Q: What does r²SCAN give for Sn4Cu4Ho3 (Immm)?
A: The formation energy from the elements is -0.6 eV/atom.

Task: estimate the r²SCAN result for MgTi2S4 (C2).
Answer: formation energy from the elements -1.6 eV/atom

Q: What does r²SCAN give for La2Ni4CuSn3 (P-4m2)?
A: The formation energy from the elements is -0.5 eV/atom.

Q: What does r²SCAN give for iron monoaluminide (Imma)?
A: The formation energy from the elements is -0.2 eV/atom.
Experimentally, FeAl (Pm-3m) has a formation enthalpy of -50 kJ/mol, or -0.26 eV/atom (thermochemical measurement).

Task: estimate the PBEsol result for Rh5Pd3W (Imm2).
Answer: formation energy from the elements -0.1 eV/atom

Task: estimate the PET-OMat-S (machine-learned potential) result for Pb4Zn4Se7Te (P3m1).
Answer: formation energy from the elements -0.5 eV/atom

Task: estimate the PET-MAD-S 1.6 (machine-learned potential) result for CdLaSi (I4_1md).
Answer: formation energy from the elements -0.5 eV/atom

Task: estimate the r²SCAN result for GaZnAg2Sr (Imm2).
Answer: formation energy from the elements -0.2 eV/atom

Q: What does r2SCAN+rVV10 give for TaSc2MgS6 (P-1) (non-spin-polarized)?
A: The formation energy from the elements is -1.8 eV/atom.

Task: estimate the r2SCANh result for NbSbO4 (Pc).
Answer: formation energy from the elements -2.2 eV/atom

Q: What does r2SCAN+U+rVV10 give for CoWO3(CO3) (R3)?
A: The formation energy from the elements is -1.7 eV/atom.

Q: What does PBEsol give for SnSr2BaO (P4/mmm)?
A: The formation energy from the elements is -1.5 eV/atom.

Task: estimate the r²SCAN result for Mg3BaO4 (P4/nmm).
Answer: formation energy from the elements -2.8 eV/atom

Task: estimate the r²SCAN result for HfCu6Al6 (Immm).
Answer: formation energy from the elements -0.3 eV/atom

Q: What does r²SCAN give for Ru4TiSi3 (Pmmm)?
A: The formation energy from the elements is -0.8 eV/atom.

Q: What does r²SCAN give for a random alloy of AgGaS1.25Se0.75 (I-42d)?
A: The formation energy from the elements is -0.6 eV/atom.

Task: estimate the r²SCAN result for AlIn3N3Sb (Cm).
Answer: formation energy from the elements -0.1 eV/atom

Task: estimate the SCAN+rVV10 result for Sn2CuAg (P4/mmm) (remark: doubtful: it includes the strain energy of another functional's geometry).
Answer: formation energy from the elements 0.2 eV/atom

Q: What does r²SCAN give for InCu5 (P-62m)?
A: The formation energy from the elements is 0.0 eV/atom.

Q: What does r2SCAN0 give for cubic Laves phase Al2Ca?
A: The formation energy from the elements is -0.3 eV/atom.
When it is measured, the formation enthalpy is -100 kJ/mol.

Q: What does r²SCAN give for Hf4GeSiC2 (P-6m2)?
A: The formation energy from the elements is -0.9 eV/atom.

Q: What does r2SCAN+U give for Ni7YO12 (Im-3)?
A: The formation energy from the elements is -1.3 eV/atom.

Task: estimate the PBEsol result for In4NPAs2 (P-42m).
Answer: formation energy from the elements 0.0 eV/atom

Task: estimate the PBEsol result for Sc3Cd3As3SeS2 (Cm).
Answer: formation energy from the elements -0.8 eV/atom